formula & space group & system & theory & remark & result & experimental value \\
\hline
Re$_4$S$_4$Te$_3$Se & R3m, No. 160 & - & DFT-PBEsol & - & formation energy per atom -0.5 eV/atom & - \\
GeSb$_2$Te$_4$ (GST124) & R3m, No. 160 & Ge$_\text{Sb}$ center, site at 0 0 0.24, multiplicity 3, Wyckoff letter a & r2SCAN+rVV10 with HSE06 band edges & Its formation energy is below zero at every Fermi level, so either the crystal takes up this defect in bulk, or a competing phase that would limit it isn't listed & (-1/0) defect level above the top of the valence band 0.00 eV; (-1/0) defect level below the bottom of the conduction band 0.40 eV & - \\
NiCrO$_4$ (nickel chromate) & Cmcm, No. 63 & - & r2SCAN+U & - & shear modulus μ 54 GPa; modulus of elasticity in tension 133 GPa & - \\
Ga$_2$Pd$_4$Mg$_3$ & P$\bar{3}$m1, No. 164 & -1.2% equibiaxial strain in (0001) & DFT-PBEsol & - & atomic volume 15 Å3/atom & - \\
TiK2Br4I2 & C2/m & at 6 GPa & SCAN & - & m$_h$* (harmonic average over directions) 0.678 m_0; 50th-percentile optical transition energy 3.808 eV & - \\
YTl$_2$KCl$_6$ & P2$_1$/c, No. 14 & - & r2SCAN+rVV10 & - & V$_{zz}$(K) 1.06 ×10²¹ V/m²; EFG asymmetry (K) 0.28; K quadrupolar coupling constant C$_Q$ (absolute value) 1.55 MHz; highest K NQR frequency 0.783 MHz; V$_{zz}$(Tl) 4.04 ×10²¹ V/m²; EFG asymmetry (Tl) 0.66 & - \\
Mn$_2$Ca$_3$O$_7$ & I4/mmm, No. 139 & - & r2SCAN+U & - & atomic volume 11 Å3/atom & Mn2Ca3O7 (Cmcm): volume 11.21 Å³/atom (diffraction) \\
Cd$_3$HgTe$_4$ & I$\bar{4}$2m, No. 121 & - & r2SCAN+rVV10 & - & bulk modulus 43 GPa & - \\
C6H2Br2N2O & P212121 & - & r2SCAN+D3(BJ) & - & m$_h$* (harmonic average over directions) 5.253 m_0 & - \\
CoSi$_3$P$_3$ & P2$_1$, No. 4 & T = 300 K & DFT-r2SCAN & - & phonon thermal conductivity in the a direction inside one 100 nm grain 14 W/(m K); intragrain lattice thermal conductivity along b for a grain size of 100 nm 14 W/(m K); single-grain lattice thermal conductivity κ$_l$ (c axis, 100 nm grain) 11 W/(m K) & - \\
TaTl$_6$Cl$_{12}$ & R$\bar{3}$, No. 148 & - & r2SCAN+rVV10 & - & transport spin polarization -56 % & - \\
CaIrSn2 & Cmcm & - & DFT-HSE06 & - & computed E$_{gap}$ 0.0 eV & - \\
WLi$_6$P$_4$ & P6$_3$mc, No. 186 & - & DFT-HSE06 & - & computed E$_{gap}$ 1.8 eV & - \\
Ni5In3 & Cmmm & - & DFT-r2SCAN & metallic, and in good metals electrons carry most of the heat & K/G 3.37; compressional wave velocity 4.69 km s⁻¹; shear-wave speed c$_s$ 2.16 km s⁻¹; average speed of sound 2.44 km s⁻¹; θ$_D$ 301 K; κ$_{ph}$,min 0.87 W/(m K) & - \\
InSb (indium(III) antimonide) & - & In$_\text{i}$ center, in the growth environment that most promotes this defect & r2SCAN+rVV10 with HSE06 band edges & - & E$_{form}$ (E$_F$ at midgap) 1.25 eV & - \\
Cr$_3$Mo$_5$ & Cmmm, No. 65 & - & DFT-r2SCAN & - & optical reflectivity R at 450 nm 59 %; optical reflectivity R at 550 nm 59 %; optical reflectivity R at 633 nm 60 %; optical reflectivity R at 650 nm 61 % & - \\
Ti$_3$HfCN & Amm2, No. 38 & - & DFT-PBEsol & - & lowest ω$_{opt}$(Γ) (< 0 if imaginary) 80.93 cm^-1 & - \\
Sr2NiGe & R3m & - & DFT-r2SCAN & - & computed E$_{gap}$ 0.0 eV & - \\
alpha-SrGeP$_2$O$_8$ & - & T = 600 K & DFT-r2SCAN & - & 50% thermal conductivity accumulation frequency 68 cm^-1; 90% thermal conductivity accumulation frequency 419 cm^-1 & - \\
ZrAgCu4 & F-43m & - & PET-OMat-S (machine-learned potential) & - & lowest ω$_{opt}$(Γ) (< 0 if imaginary) 106.3 cm^-1 & - \\
Sn$_4$CuS$_8$ & F$\bar{4}$3m, No. 216 & - & r2SCAN+rVV10 & - & bulk modulus 62 GPa & - \\
CsPtHg3 & Pm-3m & (110) surface & DFT-r2SCAN & - & workfunction 3.2 eV & - \\
Zn$_2$WSc$_3$ & P4/mmm, No. 123 & - & DFT-PBEsol & - & near-Fermi-level density of states (DOS, window half-width ≈ 0.4 eV) 1.100 states/eV per atom; highest Γ-point phonon frequency of the simulation cell 253.7 cm^-1 & - \\
RhZr$_2$Ge$_2$ & P4/mbm, No. 127 & - & DFT-r2SCAN & - & optical dielectric constant (real part, 633 nm) 11; dielectric loss factor ε″ at 633 nm wavelength 19 & - \\